Computed values

orthorhombic yttrium chromite | DFT-r2SCAN | maximum magnetic moment on an individual atom 2.34 μB | saturation magnetic polarisation Js 0.00 T | energy gain of the FM state over the most stable alternative spin configuration -34 meV per magnetic atom; vs experimental value: ordered moment = 2.45 μB (orthorhombic perovskite, for Cr, 12 K, neutron powder diffraction)
orthorhombic GdMnGe₂O₇ (Cmme) | r2SCAN+U (remark: the magnetic order is undecided) | maximum magnetic moment on an individual atom 6.89 μB | saturation magnetic polarisation Js 0.00 T | energy gain of the FM state over the most stable alternative spin configuration -3 meV per magnetic atom
tetragonal KCuFeO₂F₂ (P4/nmm) | r2SCAN+U | maximum magnetic moment on an individual atom 3.78 μB | saturation magnetic polarisation Js 0.00 T | energy gain of the FM state over the most stable alternative spin configuration -113 meV per magnetic atom
rhombohedral Ba₄CeIr₂O₁₂ (R-3m) | DFT-r2SCAN (remark: the magnetic order is undecided) | maximum magnetic moment on an individual atom 1.01 μB | saturation magnetic polarisation Js 0.00 T
NbV2O6 (Amm2) | r2SCAN+U | maximum magnetic moment on an individual atom 1.41 μB | saturation magnetic polarisation Js 0.36 T | energy gain of the FM state over the most stable alternative spin configuration 2 meV per magnetic atom
AgMg2F6 (P42/mnm) | DFT-HSE06 | maximum magnetic moment on an individual atom 0.65 μB | saturation magnetic polarisation Js 0.00 T | energy gain of the FM state over the most stable alternative spin configuration -5 meV per magnetic atom
tetragonal SrMnAsF (P4/nmm) | DFT-r2SCAN | maximum magnetic moment on an individual atom 3.93 μB | saturation magnetic polarisation Js 0.00 T | energy gain of the FM state over the most stable alternative spin configuration -479 meV per magnetic atom
orthorhombic Cr₂RhO₆ (Cmmm) | SCAN | maximum magnetic moment on an individual atom 1.85 μB | saturation magnetic polarisation Js 0.44 T | unsigned degree of spin polarisation at EF 39 % | energy gain of the FM state over the most stable alternative spin configuration 33 meV per magnetic atom
GdThAs2 (R-3m) | DFT-r2SCAN (remark: the magnetic order is undecided) | maximum magnetic moment on an individual atom 7.04 μB | saturation magnetic polarisation Js 0.00 T | unsigned degree of spin polarisation at EF 0.00 % | energy gain of the FM state over the most stable alternative spin configuration -5 meV per magnetic atom
Fe3B2 (P4/mbm) | DFT-r2SCAN | maximum magnetic moment on an individual atom 2.68 μB | saturation magnetic polarisation Js 1.90 T | unsigned degree of spin polarisation at EF 32 % | energy gain of the FM state over the most stable alternative spin configuration 126 meV per magnetic atom
spinel V₃O₄ | DFT-r2SCAN (remark: the magnetic order is undecided) | maximum magnetic moment on an individual atom 1.74 μB | saturation magnetic polarisation Js 0.00 T
Sr16LaZr7O32 (P-1) | r2SCAN0 (remark: the magnetic order is undecided) | maximum magnetic moment on an individual atom 0.46 μB | saturation magnetic polarisation Js 0.01 T
tetragonal MnCoSi₄ (I4/m) | DFT-r2SCAN | maximum magnetic moment on an individual atom 3.06 μB | saturation magnetic polarisation Js 0.13 T | unsigned degree of spin polarisation at EF 11 % | energy gain of the FM state over the most stable alternative spin configuration -19 meV per magnetic atom
monoclinic FeIn₂SiSe₆ (P2₁) | r2SCAN+rVV10 | maximum magnetic moment on an individual atom 3.31 μB | saturation magnetic polarisation Js 0.00 T | energy gain of the FM state over the most stable alternative spin configuration -5 meV per magnetic atom
rhombohedral Mn₃Ir₈PtB₄ (R3m) | DFT-r2SCAN | maximum magnetic moment on an individual atom 3.99 μB | saturation magnetic polarisation Js 0.00 T | unsigned degree of spin polarisation at EF 0.00 % | energy gain of the FM state over the most stable alternative spin configuration -95 meV per magnetic atom
TiVAl2 (I4/mmm) | DFT-r2SCAN | maximum magnetic moment on an individual atom 1.30 μB | saturation magnetic polarisation Js 0.06 T | unsigned degree of spin polarisation at EF 5 %